Computed values

- FePd13 (space group C2/m): r2SCAN + spin-orbit coupling magnetic anisotropy constant 0.70 MJ/m³, magnetic anisotropy energy 0.92 meV per magnetic atom, magnetic anisotropy field 4.0 T, magnetic hardness parameter 2.13, bound on the energy product 38 kJ/m³, spin magnetisation 0.44 T
- Ho6Ir5 intermetallic (space group Immm, #71): r²SCAN bulk modulus 124 GPa
- TiTe2 (titanium telluride) (space group P6_3mc, #186): HSE06 theoretical band gap with spin-orbit coupling 0.00 eV; vs experiment: TiTe2 (P-3m1): band gap 0 eV (metallic, no gap)
- Mg4VSbAs6 (space group Cm, #8), at the lattice parameters of Mg4VPAs6: r²SCAN lowest optical phonon at the zone centre (negative if imaginary) 31.82 cm⁻¹
- HfSnSi4O12 (space group C2/c, #15): r²SCAN theoretical band gap 4.56 eV
- TiTa3Mo4 (space group P4/mmm): r²SCAN mean interband ε2 from 800 to 2500 nm 31
- ScGa7N8 (scandium gallium nitride) (space group Cm, #8), (001) surface, outermost layer Ga2N2, subsurface Ga2N2 and ScGaN2, from the bulk band edges: r²SCAN surface electron affinity 3.39 eV
- Mg5PdAg4 intermetallic (space group P4/mmm, #123): r²SCAN phonon-limited resistivity at 300 K 4.6 μΩ cm
- BiIn2TeO8 (space group Cmmm, #65): r²SCAN states at Fermi level with spin-orbit coupling 0.11 per eV per atom
- MgCu5 intermetallic (space group Cmmm, #65): r²SCAN resistivity times mean free path along worst axis 8.13 ×10⁻¹⁶ Ω m²
- cubic KCl(100)/cubic K2PtCl6(100) junction: r2SCAN+rVV10 work of separation 0.158 J/m², shortest distance across 3.22 Å, interface dipole 0.122 eV
- VMo intermetallic (space group P4/nmm, #129), (100) surface, 12.2 Å thick layer: r²SCAN theoretical band gap 0.00 eV
- WRu2Pt4 (space group C2/m), 99Ru Mössbauer spectrum: r²SCAN isomer shift against Ru metal (Ru) -0.22 mm/s, quadrupole coupling (Ru) 0.14 mm/s, field gradient Vzz (Ru) 1.83 ×10²¹ V/m², field gradient's asymmetry (Ru) 0.45
- Cm2SnS5 (space group Pbam): r²SCAN energy above hull 0.0 meV/atom, cohesive energy 4.81 eV/atom, density 7.42 g/cm³, net moment 0.00 μB per formula unit, formation energy with spin-orbit coupling -1.587 eV/atom
- CuSn intermetallic (space group P2_1/m, #11): PBEsol lattice constant a 3.761 Å, lattice constant b 4.013 Å, lattice constant c 5.073 Å, density 8.511 g/cm³, mean distance to the nearest neighbour 2.569 Å, β of the conventional cell 111.7 °
- Cd3O2S (space group Cc, #9), (33-1) surface, outermost layer Cd, subsurface CdO2S, from the bulk band edges: r²SCAN surface ionization energy 5.95 eV
- K3HgInTeS3 (space group P2_1/c, #14): r²SCAN formation energy -1.03 eV/atom
- beta-TeI (space group C2/m, #12), bismuth-for-tellurium substitution (Bi_Te) (5-fold site), site fraction 1/12: rVV10 substitution energy -0.12 eV
- Gd2TeO6 (space group P2_12_12_1, #19): r²SCAN field gradient Vzz (Te) -3.81 ×10²¹ V/m², field gradient's asymmetry (Te) 0.59
- GaAlAsSb (space group P3m1, #156), at a pressure of 4 GPa: PBEsol lowest optical phonon at the zone centre (negative if imaginary) 38.74 cm⁻¹, mean lattice thermal conductivity at 300 K 20.85 W/(m K), lattice thermal conductivity across the c axis at 300 K 22.89 W/(m K), lattice thermal conductivity along the c axis at 300 K 16.77 W/(m K), mean lattice thermal conductivity at 300 K with a single isotope of each element 21.18 W/(m K)
- SrSnO3 (strontium tin oxide) (space group P2_1/m, #11): r²SCAN electron mass (at 12° from the normal to the bc plane) 0.42 m_e, electron mass (at 12° from c) 0.44 m_e, electron mass (along b) 0.45 m_e
- La2YMg5 intermetallic (space group I4/mmm, #139): r²SCAN (remark: metallic, and in good metals electrons carry most of the heat) bulk over shear modulus 2.02, longitudinal sound speed 4.10 km/s, transverse sound speed 2.24 km/s, mean sound speed 2.50 km/s, Debye temperature 245 K, minimum lattice thermal conductivity 0.52 W/(m K)
- CsK2PdF5 (cesium potassium palladium fluoride) (space group P4/mbm, #127): r²SCAN vibrational free energy (50 K) 35 meV/atom, vibrational free energy (100 K) 31 meV/atom, vibrational free energy (200 K) 11 meV/atom, vibrational free energy (298 K) -20 meV/atom, vibrational free energy (600 K) -155 meV/atom, vibrational free energy (1000 K) -393 meV/atom
- Mg7Cu2Ga2 intermetallic (space group C2/m, #12): r²SCAN states at the Fermi level 0.33 per eV per atom
- BaN2F (space group Pmmn): HSE06 sizes of the largest moments within atomic spheres (N) 0.16 μB
- HfO2 (hafnium oxide) (space group Pmn2_1, #31): r2SCAN shifted to the HSE06 gap refractive index at long wavelengths 2.09, electronic permittivity 4.38, refractive index at 589 nm 2.13, birefringence at long wavelengths 0.051, birefringence at 589 nm 0.053, Abbe number 50; vs experiment: HfO2 (phase not stated): refractive index 1.95 (infrared), electronic permittivity 4 (from refractive index squared)
- rocksalt InN, -1.5% [110] uniaxial strain: optB88-vdW lowest optical phonon at the zone centre (negative if imaginary) 239.0 cm⁻¹
- cubic Cs2NaAlF6, (001)-plane biaxial strain: +2%, cell clamped out of plane: PET-OMat-S (machine-learned potential) lowest optical phonon at the zone centre (negative if imaginary) 72.67 cm⁻¹
- RuAgP (space group P4/nmm): HSE06 theoretical band gap 0.00 eV
- chalcopyrite BeSnAs2: r²SCAN lattice thermal conductivity in its best direction at 300 K by the Boltzmann equation in r2SCAN 26.69 W/(m K)
- CaNbO3 (calcium niobium oxide) (space group Pnma, #62): r²SCAN superconducting temperature at other mu star (0.10) 0.55 K, superconducting temperature at other mu star (0.16) 0.00 K
- Ba2TiSe3S (space group Immm, #71): r2SCAN+rVV10 states at the Fermi level per eV per atom of its element (Ba 5d) 0.005, states at the Fermi level per eV per atom of its element (Ti 3d) 0.030, states at the Fermi level per eV per atom of its element (Se 4p) 0.036, states at the Fermi level per eV per atom of its element (S 3p) 0.076